First-principles data

Cs2Pd2Au [R-3m] by r2SCAN+rVV10 => energy above the convex hull 1 meV atom⁻¹, cohesive energy 2.99 eV/atom, density of states at the Fermi energy 0.52 per eV per atom, bare Sommerfeld coefficient 6.15 mJ/(mol K²), density ρ 5.62 g/cm³, DFT+SOC formation energy -0.138 eV/atom
melt-quenched amorphous niobium titanium zirconium oxide (Nb<sub>0.35</sub>Ti<sub>0.35</sub>Zr<sub>0.3</sub>O<sub>2.175</sub>) by r2SCAN+rVV10 (remark: a learned potential made the glass) => vibrational entropy (300 K) 2.23 k_B per atom, phonon zero-point energy 71.8 meV atom⁻¹
NiScZr [Pnma] by r2SCAN meta-GGA => energy above the convex hull 0.0 meV atom⁻¹, cohesive energy 5.15 eV/atom, density of states at the Fermi energy 0.71 per eV per atom, bare Sommerfeld coefficient 5.01 mJ/(mol K²), density ρ 5.73 g/cm³
Au<sub>5</sub>In<sub>4</sub> [C2/m] by r2SCAN meta-GGA => energy above the convex hull 115 meV atom⁻¹, cohesive energy 3.10 eV/atom, density of states at the Fermi energy 0.27 per eV per atom, bare Sommerfeld coefficient 5.85 mJ/(mol K²), density ρ 12.99 g/cm³, DFT+SOC formation energy -0.130 eV/atom
ordered Cr<sub>2</sub>Se<sub>1.5</sub>S<sub>1.5</sub> [R3] by r2SCAN meta-GGA => heat capacity C<sub>v</sub> at 50 K 21.0 J/(mol K), heat capacity C<sub>v</sub> at 100 K 61.5 J/(mol K), heat capacity C<sub>v</sub> at 200 K 100.5 J/(mol K), heat capacity C<sub>v</sub> at 298 K 113.0 J/(mol K), heat capacity C<sub>v</sub> at 600 K 121.5 J/(mol K), heat capacity C<sub>v</sub> at 1000 K 123.5 J/(mol K)
Sr2NiCu3Ge4 [P-4m2] by r2SCAN meta-GGA => energy above the convex hull 52 meV atom⁻¹, cohesive energy 3.93 eV/atom, density of states at the Fermi energy 0.44 per eV per atom, bare Sommerfeld coefficient 10.3 mJ/(mol K²), density ρ 6.54 g/cm³
Al<sub>7</sub>Cu<sub>5</sub>Hf [Imm2] by r2SCAN meta-GGA => energy above the convex hull 9 meV atom⁻¹, cohesive energy 4.23 eV/atom, density of states at the Fermi energy 0.22 per eV per atom, bare Sommerfeld coefficient 6.8 mJ/(mol K²), density ρ 6.23 g/cm³, DFT+SOC formation energy -0.310 eV/atom
CuS<sub>4</sub>ScZr [Imma] by r2SCAN meta-GGA => 50 K vibrational entropy 15.4 J/(mol K), 100 K vibrational entropy 56.7 J/(mol K), 200 K vibrational entropy 137.9 J/(mol K), 298 K vibrational entropy 198.1 J/(mol K), 600 K vibrational entropy 313.6 J/(mol K), 1000 K vibrational entropy 401.1 J/(mol K)
Pd<sub>3</sub>Se<sub>16</sub>Ta<sub>4</sub> [C2/m] by r2SCAN+rVV10 => energy above the convex hull 10 meV atom⁻¹, cohesive energy 4.56 eV/atom, density of states at the Fermi energy 0.22 per eV per atom, bare Sommerfeld coefficient 12.0 mJ/(mol K²), density ρ 7.51 g/cm³, DFT+SOC formation energy -0.648 eV/atom
Nb2Ru [I4/mmm] by PBEsol+DMFT => γ<sub>el</sub> 8.229 mJ/(mol K²)
hexagonal FeGe [P6/mmm] by PBEsol+DMFT at 600 K with a fixed double counting, paramagnetic => paramagnetic DMFT band gap 0.0 eV, mass renormalisation factor within DMFT 2.97, Sommerfeld parameter γ per f.u. in dynamical mean-field theory (DMFT) 50.2 mJ/(mol K²), maximum DMFT instantaneous local moment √⟨m_z²⟩ 2.01 μB, maximum single-axis long-lived local moment of the paramagnetic phase from DMFT 1.19 μB; vs experiment: band gap 0 eV (hexagonal kagome (CoSn type), metallic, no gap); FeGe (P213): Sommerfeld coefficient 10.6 mJ/(mol K²) (at low temperatures, from the heat capacity, on single crystals)
PtRhRu [I4mm] by r2SCAN meta-GGA => energy above the convex hull 8 meV atom⁻¹, cohesive energy 5.84 eV/atom, density of states at the Fermi energy 0.86 per eV per atom, bare Sommerfeld coefficient 6.06 mJ/(mol K²), density ρ 15.6 g/cm³, DFT+SOC formation energy -0.029 eV/atom
RuSc<sub>2</sub>Y [Immm] by r2SCAN meta-GGA => energy above the convex hull 76 meV atom⁻¹, cohesive energy 4.92 eV/atom, density of states at the Fermi energy 0.90 per eV per atom, bare Sommerfeld coefficient 8.48 mJ/(mol K²), density ρ 5.19 g/cm³
pyrite-type RuTe<sub>2</sub> by DFT-LDA => lowest q = 0 optical phonon frequency ν<sub>opt</sub> (minus sign if imaginary) 102.2 1/cm, direction-averaged CLTE at 300 K 6.647 ppm/°C, Grüneisen constant γ at 300 K 1.511, Cp (300 K) 71.31 J/(mol K), 298.15 K entropy 95.88 J/(mol K); vs experiment: heat capacity 72.42 J/(mol K) (powder, 298.15 K, adiabatic calorimetry), standard entropy 94.95 J/(mol K) (powder, 298.15 K, adiabatic calorimetry)
Ru<sub>2</sub>Ta<sub>3</sub>W(101) slab [P4/mmm], film 6.0 angstroms in thickness by PBEsol+DMFT => γ<sub>el</sub> 19.644 mJ/(mol K²)
RuNi5 [Amm2] by PBEsol+DMFT => γ<sub>el</sub> 63.36 mJ/(mol K²)